| Compound | Space group | Method | Result | measured |
|---|---|---|---|---|
| La2PdSn8 | P4/mmm | DFT (r2SCAN) | field gradient Vzz (La) 1.33 ×10²¹ V/m²; field gradient's asymmetry (La) 0.00; quadrupole coupling size (La) 6.62 MHz; highest NQR line (La) 1.42 MHz | - |
| monoclinic Tl3Mg2NpSe6 | C2/m | r2SCAN+rVV10 | field gradient Vzz (Mg) 0.169 ×10²¹ V/m²; field gradient's asymmetry (Mg) 0.05; quadrupole coupling size (Mg) 0.815 MHz; highest NQR line (Mg) 0.244 MHz | - |
| cubic TlAg3TiSe4 | P-43m | r2SCAN+rVV10 | field gradient Vzz (Tl) 0.00 ×10²¹ V/m²; field gradient Vzz (Ag) -3.74 ×10²¹ V/m²; field gradient's asymmetry (Ag) 0.00; field gradient Vzz (Ti) 0.00 ×10²¹ V/m²; field gradient Vzz (Se) -4.25 ×10²¹ V/m²; field gradient's asymmetry (Se) 0.00 | - |
| NbV3Pd12 | P4/mmm | DFT (r2SCAN) | field gradient Vzz (Nb) -0.35 ×10²¹ V/m²; field gradient's asymmetry (Nb) 0.00; quadrupole coupling size (Nb) 2.67 MHz; highest NQR line (Nb) 0.446 MHz | - |
| hexagonal AgF | P6_3/mcm | DFT (r2SCAN) | field gradient Vzz (Ag) 6.43 ×10²¹ V/m²; field gradient's asymmetry (Ag) 0.80; field gradient Vzz (F) 7.94 ×10²¹ V/m²; field gradient's asymmetry (F) 0.25 | - |
| YMg14Hf | Amm2 | DFT (r2SCAN) | field gradient Vzz (Hf) -1.47 ×10²¹ V/m²; field gradient's asymmetry (Hf) 0.76; quadrupole coupling size (Hf) 120 MHz; highest NQR line (Hf) 24.1 MHz | - |
| Nb4Cr2Ga3C3 | C2/c | DFT (r2SCAN) | field gradient Vzz (Cr) 0.59 ×10²¹ V/m²; field gradient's asymmetry (Cr) 0.52; quadrupole coupling size (Cr) 2.15 MHz; highest NQR line (Cr) 1.12 MHz | - |
| monoclinic ScFe4B4 | P2_1/m | DFT (r2SCAN) | field gradient Vzz (Sc) 1.82 ×10²¹ V/m²; field gradient's asymmetry (Sc) 0.90; quadrupole coupling size (Sc) 9.68 MHz; highest NQR line (Sc) 1.89 MHz | - |
| orthorhombic C8H13NO5S | Cmc2_1 | r2SCAN+rVV10 | field gradient Vzz (N) -10.6 ×10²¹ V/m²; field gradient's asymmetry (N) 0.29; quadrupole coupling size (N) 5.23 MHz; highest NQR line (N) 4.30 MHz; field gradient Vzz (S) -18.9 ×10²¹ V/m²; field gradient's asymmetry (S) 0.29 | - |
| tetragonal AgCuVO4 | I-4 | r2SCAN+U | field gradient Vzz (Ag) 12.3 ×10²¹ V/m²; field gradient's asymmetry (Ag) 0.00; field gradient Vzz (Cu) -14.5 ×10²¹ V/m²; field gradient's asymmetry (Cu) 0.00; quadrupole coupling size (Cu) 77.3 MHz; highest NQR line (Cu) 38.6 MHz | - |
| triclinic RaCdAs2O7 | P-1 | DFT (r2SCAN) | field gradient Vzz (Ra) 21.5 ×10²¹ V/m²; field gradient's asymmetry (Ra) 0.77; field gradient Vzz (Cd) 12.1 ×10²¹ V/m²; field gradient's asymmetry (Cd) 0.29 | - |
| CeCuSb2 | P4/nmm | DFT (r2SCAN) | field gradient Vzz (Cu) -0.28 ×10²¹ V/m²; field gradient's asymmetry (Cu) 0.12; quadrupole coupling size (Cu) 1.48 MHz; highest NQR line (Cu) 0.741 MHz | - |
| monoclinic Li3RhO4 | C2/m | DFT (r2SCAN) | field gradient Vzz (Rh) 1.77 ×10²¹ V/m²; field gradient's asymmetry (Rh) 0.67 | - |
| trigonal TiO2 | P3_121 | DFT (r2SCAN) | field gradient Vzz (Ti) -0.81 ×10²¹ V/m²; field gradient's asymmetry (Ti) 0.83; quadrupole coupling size (Ti) 4.82 MHz; highest NQR line (Ti) 0.956 MHz; field gradient Vzz (O) 1.72 ×10²¹ V/m²; field gradient's asymmetry (O) 0.14 | TiO2 (I41/amd): quadrupole coupling 4.79 MHz (for Ti, for ⁴⁹Ti, at room temperature, by nuclear magnetic resonance, on a powder); TiO2 (P42/mnm): field gradient asymmetry 0.19 (for Ti, at room temperature, by nuclear magnetic resonance, on a powder) |
| cubic K2FeIrO6 | Fm-3m | r2SCAN+U | field gradient Vzz (O) 9.04 ×10²¹ V/m²; field gradient's asymmetry (O) 0.04; quadrupole coupling size (O) 5.59 MHz; highest NQR line (O) 1.68 MHz | - |
| tetragonal TiCoNi2 | I4/mmm | DFT (r2SCAN) | field gradient Vzz (Ti) -0.72 ×10²¹ V/m²; field gradient's asymmetry (Ti) 0.00; quadrupole coupling size (Ti) 4.28 MHz; highest NQR line (Ti) 0.918 MHz; field gradient Vzz (Co) -6.78 ×10²¹ V/m²; field gradient's asymmetry (Co) 0.00 | - |
| Ba2Sr3Al5Sn | P-6m2 | DFT (r2SCAN) | field gradient Vzz (Ba) -2.55 ×10²¹ V/m²; field gradient's asymmetry (Ba) 0.00; quadrupole coupling size (Ba) 14.6 MHz; highest NQR line (Ba) 7.28 MHz; field gradient Vzz (Sn) 5.11 ×10²¹ V/m²; field gradient's asymmetry (Sn) 0.00 | - |
| cubic Ta6PtIn | Pm-3 | DFT (r2SCAN) | field gradient Vzz (Ta) -9.46 ×10²¹ V/m²; field gradient's asymmetry (Ta) 0.44; quadrupole coupling size (Ta) 725 MHz; highest NQR line (Ta) 152 MHz; field gradient Vzz (Pt) 0.00 ×10²¹ V/m²; field gradient Vzz (In) 0.00 ×10²¹ V/m² | - |
| triclinic RbPdI2Br6 | P1 | r2SCAN+rVV10 | field gradient Vzz (Rb) -1.87 ×10²¹ V/m²; field gradient's asymmetry (Rb) 0.60; quadrupole coupling size (Rb) 6.04 MHz; highest NQR line (Rb) 3.19 MHz | - |
| triclinic Ba2Sn3Bi4 | P-1 | r2SCAN+rVV10 | field gradient Vzz (Ba) -2.11 ×10²¹ V/m²; field gradient's asymmetry (Ba) 0.17; quadrupole coupling size (Ba) 12.1 MHz; highest NQR line (Ba) 6.06 MHz | - |
| L12 Mn3Sb | Pm-3m | DFT (r2SCAN) | field gradient Vzz (Mn) 3.98 ×10²¹ V/m²; field gradient's asymmetry (Mn) 0.99; quadrupole coupling size (Mn) 31.7 MHz; highest NQR line (Mn) 8.41 MHz; field gradient Vzz (Sb) 4.57 ×10²¹ V/m²; field gradient's asymmetry (Sb) 0.00 | - |
| tetragonal Ti8Ni3Ag | P4/mmm | DFT (r2SCAN) | field gradient Vzz (Ag) -5.19 ×10²¹ V/m²; field gradient's asymmetry (Ag) 0.00 | - |
| tetragonal YGa2Sn | P4/mmm | DFT (r2SCAN) | field gradient Vzz (Y) -2.16 ×10²¹ V/m²; field gradient's asymmetry (Y) 0.00; field gradient Vzz (Ga) 6.55 ×10²¹ V/m²; field gradient's asymmetry (Ga) 0.25; quadrupole coupling size (Ga) 27.1 MHz; highest NQR line (Ga) 13.7 MHz | - |
| monoclinic TlTh2(PO4)3 | C2/c | DFT (r2SCAN) | field gradient Vzz (Tl) 10.5 ×10²¹ V/m²; field gradient's asymmetry (Tl) 0.16; field gradient Vzz (Th) -24.8 ×10²¹ V/m²; field gradient's asymmetry (Th) 0.63; quadrupole coupling size (Th) 1862 MHz; highest NQR line (Th) 524 MHz | - |
| tetragonal ZrTiPd | I4mm | DFT (r2SCAN) | field gradient Vzz (Zr) 0.35 ×10²¹ V/m²; field gradient's asymmetry (Zr) 0.00; quadrupole coupling size (Zr) 1.48 MHz; highest NQR line (Zr) 0.444 MHz; field gradient Vzz (Ti) 1.49 ×10²¹ V/m²; field gradient's asymmetry (Ti) 0.00 | - |
| tetragonal EuNi2P2 | I4/mmm | DFT (r2SCAN) | field gradient Vzz (Eu) -1.76 ×10²¹ V/m²; field gradient's asymmetry (Eu) 0.00; quadrupole coupling size (Eu) 38.5 MHz; highest NQR line (Eu) 11.5 MHz; field gradient Vzz (Ni) 1.39 ×10²¹ V/m²; field gradient's asymmetry (Ni) 0.00 | - |
| monoclinic Hf3CS3 | P2_1/m | DFT (r2SCAN) | field gradient Vzz (C) -0.13 ×10²¹ V/m²; field gradient's asymmetry (C) 0.55 | - |
| tetragonal Zr8Sn | I4/mmm | DFT (r2SCAN) | field gradient Vzz (Sn) -3.91 ×10²¹ V/m²; field gradient's asymmetry (Sn) 0.00 | - |
| orthorhombic TiRh2Al8 | Immm | DFT (r2SCAN) | field gradient Vzz (Ti) -2.55 ×10²¹ V/m²; field gradient's asymmetry (Ti) 0.96; quadrupole coupling size (Ti) 15.2 MHz; highest NQR line (Ti) 2.94 MHz; field gradient Vzz (Rh) -6.77 ×10²¹ V/m²; field gradient's asymmetry (Rh) 0.20 | - |
| Tl2Mn3F8 | C2/m | r2SCAN+U | field gradient Vzz (Tl) -5.63 ×10²¹ V/m²; field gradient's asymmetry (Tl) 0.40 | - |
| tetragonal La8GaSb5 | I-4 | r2SCAN+rVV10 | field gradient Vzz (Ga) 1.41 ×10²¹ V/m²; field gradient's asymmetry (Ga) 0.00; quadrupole coupling size (Ga) 5.83 MHz; highest NQR line (Ga) 2.92 MHz | - |
| orthorhombic NaAlF4 | Cmcm | DFT (r2SCAN) | field gradient Vzz (Na) 0.95 ×10²¹ V/m²; field gradient's asymmetry (Na) 0.70; quadrupole coupling size (Na) 2.38 MHz; highest NQR line (Na) 1.29 MHz; field gradient Vzz (Al) 0.96 ×10²¹ V/m²; field gradient's asymmetry (Al) 0.18 | - |